DFT results

| compound | space group | case | functional | remark | result | measured |
|---|---|---|---|---|---|---|
| cubic IrNiSr2O6 | - | - | r2SCAN+U | - | splitting between the top valence band and the next same-spin band 0.00 eV | - |
| Mn6SiPo4 | I4/mmm | - | r2SCAN+rVV10 | - | ΔEf -0.3 eV atom⁻¹ | - |
| Na3Cl | P4/mmm, tetragonal | - | r2SCAN+rVV10 | - | chlorine electric field gradient (Vzz) 1.70 ×10²¹ V/m²; electric field gradient asymmetry η at the chlorine nucleus 0.00; Cl NQCC (absolute value) 3.36 MHz; highest Cl NQR frequency 1.68 MHz | - |
| Sb3SeBr4Cl3 | P3m1 | - | HSE06 | - | theoretical band gap Eg 2.5 eV | - |
| Ba2PtAu | P21/m | - | r2SCAN | - | elastic stiffness constant C44 21.4 GPa; elastic stiffness constant C55 16.0 GPa; elastic stiffness constant C66 18.8 GPa; elastic stiffness constant C15 1.0 GPa; elastic stiffness constant C25 -1.7 GPa; elastic stiffness constant C35 -2.2 GPa | - |
| Ga3ZnMg | P21/m, monoclinic | - | r2SCAN | - | ρ × λ (worst axis) 12.9 ×10⁻¹⁶ Ω m² | - |
| Ge4SSeTe2 | R3m, rhombohedral | R3m atomic arrangement with 10% mixed pairs | PET-MAD-S 1.6 (machine-learned potential) | - | total energy minus that of the R3m configuration in which 20% of pairs are unlike -1.760 meV per atom | - |
| AgIrEuH6 | F-43m, cubic | - | HSE06 | - | theoretical band gap Eg 1.7 eV | - |
| dicobalt nitride | Pnnm, orthorhombic | - | RPA@r2SCAN | - | ΔEf 0.2 eV atom⁻¹ | - |
| Sc4AsTeSe2 | P2/m, monoclinic | - | r2SCAN | - | arsenic electric field gradient (Vzz) 0.19 ×10²¹ V/m²; electric field gradient asymmetry η at the arsenic nucleus 0.59; As NQCC (absolute value) 1.46 MHz; highest As NQR frequency 0.769 MHz; tellurium electric field gradient (Vzz) 2.76 ×10²¹ V/m²; electric field gradient asymmetry η at the tellurium nucleus 0.12 | - |
| Sr2GeAs2 | P21/c, monoclinic | - | r2SCAN+rVV10 | - | shear modulus 28.8 GPa; Young's modulus 70.8 GPa; Poisson's ratio σ 0.23; density 4.82 g/cm^3; bulk modulus 43.6 GPa; universal anisotropy factor AU 0.56 | - |
| CaAu2F12 | P-4m2 | - | r2SCAN+rVV10 | - | mean atomic volume 16 Å³/atom | volume 14.15 Å³/atom (diffraction) |
| ZnIrNiZr | I-4m2, tetragonal | - | r2SCAN | - | R at λ = 450 nm 48 %; R at λ = 550 nm 52 %; R at λ = 633 nm 55 %; R at λ = 650 nm 56 % | - |
| Ir4TiMg3 | P4/mmm, tetragonal | - | PBEsol | - | ΔEf -0.5 eV atom⁻¹ | - |
| SrCs4H6 | R-3c, rhombohedral | - | r2SCAN+rVV10 | - | H NQCC (absolute value) 0.0091 MHz; highest H NQR frequency 0.0075 MHz | - |
| Cs2TlTiCl6 | Fm-3m | Ru substituting for Ti, 1 in 4 | r2SCAN | doubtful | total spin magnetic moment of the cell 2 μ_B | - |
| BiLuO4 | P4212, tetragonal | - | B3LYP | - | magnetic moment 0.0 μ_B/atom | - |
| wurtzite gallium(III) nitride | P63mc, hexagonal | Zn substituting for Ga next to a Li interstitial | HSE06 | - | pair binding energy for Fermi energy at the valence band edge (> 0 is attractive) 0.40 eV; pair binding energy for Fermi energy at mid-gap (> 0 is attractive) 0.74 eV; pair binding energy for Fermi energy at the conduction band edge (> 0 is attractive) 0.74 eV; pair binding energy for neutral defects (> 0 is attractive) 3.60 eV | - |
| AuPd3YB | P6/mmm, hexagonal | - | r2SCAN | - | ωp 4.51 eV; vF,rms 5.96 ×10⁵ m/s; ρ·λ 15.6 ×10⁻¹⁶ Ω m²; lowest free-carrier plasma energy 3.90 eV; highest plasma frequency ωp in any direction 5.54 eV; electrical resistivity times electron mean free path (ρ·λ) for transport along the best axis 12.3 ×10⁻¹⁶ Ω m² | - |
| CuNb2CS2 | P3m1, trigonal | - | PBEsol | - | ΔEf -0.8 eV atom⁻¹ | - |
| Ga4AuNi | P4/mmm, tetragonal | (001) surface plane, spin-paired calculation | r2SCAN | - | workfunction 4.5 eV | - |
| lead sulphide | Pnma, orthorhombic | - | r2SCAN+rVV10 and r2SCAN | - | Raman shift of the strongest line 130 cm^-1; percent of the area under the Raman spectrum due to the strongest band 51; Raman efficiency (strongest line) 37000 ×10⁻⁹ per cm per sr; Raman scattering efficiency dS/dΩ summed over all modes 72000 ×10⁻⁹ per cm per sr; average electronic permittivity εel 11.53 | PbS (cubic, Fm-3m): electronic permittivity 17.2 |
| KMoO6As | Pnma, orthorhombic | temp. 300 K | r2SCAN | - | median group speed of heat-carrying modes in the direction of poorest heat conduction 1.8 km s⁻¹; median relaxation time τ of the heat carriers in the most thermally resistive direction 3.1 ps | - |
| PdBaSb | P-6m2, hexagonal | - | r2SCAN+rVV10 | - | dip position in the reflection spectrum 410 nm; dip reflectance 18 % | - |